Calculated properties

Formula	Space group	Case	observed	Method	Result
YVO4	I41/amd	-	linear thermal expansion coefficient = 7.3 10⁻⁶/K, heat capacity = 104 J/(mol K) (single crystal, 300 K)	GGA-PBEsol	direction-averaged CLTE at room temperature 3.819 10⁻⁶/K; Gruneisen gamma at room temperature 0.665; isobaric heat capacity at room temperature 111.78 J/(mol K); S(298.15 K) 115.50 J/(mol K)
tetragonal LaPt₂AlSi	P4/nmm	-	-	r²SCAN	ΔE_hull 0.0 meV per atom; cohesive energy of the solid 5.92 eV per atom; electronic density of states at the Fermi level N(EF) 0.60 per eV per atom; γ_band 7.00 mJ/(mol K²); ρ 10.29 g/cm^3; formation energy E_f calculated with spin–orbit coupling (SOC) -1.196 eV per atom
MgZnTe2	Pmn21	-	-	r2SCAN+rVV10, harmonic	maximum phonon frequency (r2SCAN) 286 cm^-1; vibrational contribution to the entropy at 298 K using the r²SCAN functional 157.6 J/(mol K); r²SCAN minimum phonon frequency (negative if imaginary, otherwise set to 0) 0 cm^-1; 1D u_rms(Zn) at 0 K (r2SCAN+rVV10) 0.05105 angstrom; average vibrational frequency of Zn (r2SCAN) 134 cm^-1; ⟨F⟩_Zn (r²SCAN) 81 N/m
cubic TiIrPtZn	F-43m	-	-	r²SCAN	ΔE_hull 103 meV per atom; cohesive energy of the solid 5.49 eV per atom; electronic density of states at the Fermi level N(EF) 0.77 per eV per atom; γ_band 7.28 mJ/(mol K²); ρ 14.31 g/cm^3; formation energy E_f calculated with spin–orbit coupling (SOC) -0.732 eV per atom
cubic TaCo₂Al	Fm-3m	under biaxial strain of +1% in the (001) plane	-	PBEsol+DMFT	Sommerfeld coefficient γ 21.144 mJ/(mol K²)
B2 KF	-	-	KF (Fm-3m): standard entropy = 66.57 J/(mol K) (298 K)	r²SCAN	vibrational entropy at 50 K 5.6 J/(mol K); vibrational entropy at 100 K 21.2 J/(mol K); vibrational entropy at 200 K 48.0 J/(mol K); vibrational entropy at 298 K 66.4 J/(mol K); vibrational entropy at 600 K 100.2 J/(mol K); vibrational entropy at 1000 K 125.4 J/(mol K)
rhombohedral PuB₂C	R-3m	-	Sommerfeld coefficient = 14 mJ/(mol K²) (at low temperatures, by relaxation calorimetry, on a polycrystal)	r²SCAN	ΔE_hull 0.0 meV per atom; cohesive energy of the solid 6.32 eV per atom; electronic density of states at the Fermi level N(EF) 0.63 per eV per atom; γ_band 5.88 mJ/(mol K²); ρ 10.04 g/cm^3; formation energy E_f calculated with spin–orbit coupling (SOC) -0.526 eV per atom
orthorhombic SrLaGa₃O₇	Cmm2	-	-	r²SCAN	heat capacity Cv at 50 K 49 J/(mol K); heat capacity Cv at 100 K 114 J/(mol K); heat capacity Cv at 200 K 192 J/(mol K); heat capacity Cv at 298 K 233 J/(mol K); heat capacity Cv at 600 K 278 J/(mol K); heat capacity Cv at 1000 K 292 J/(mol K)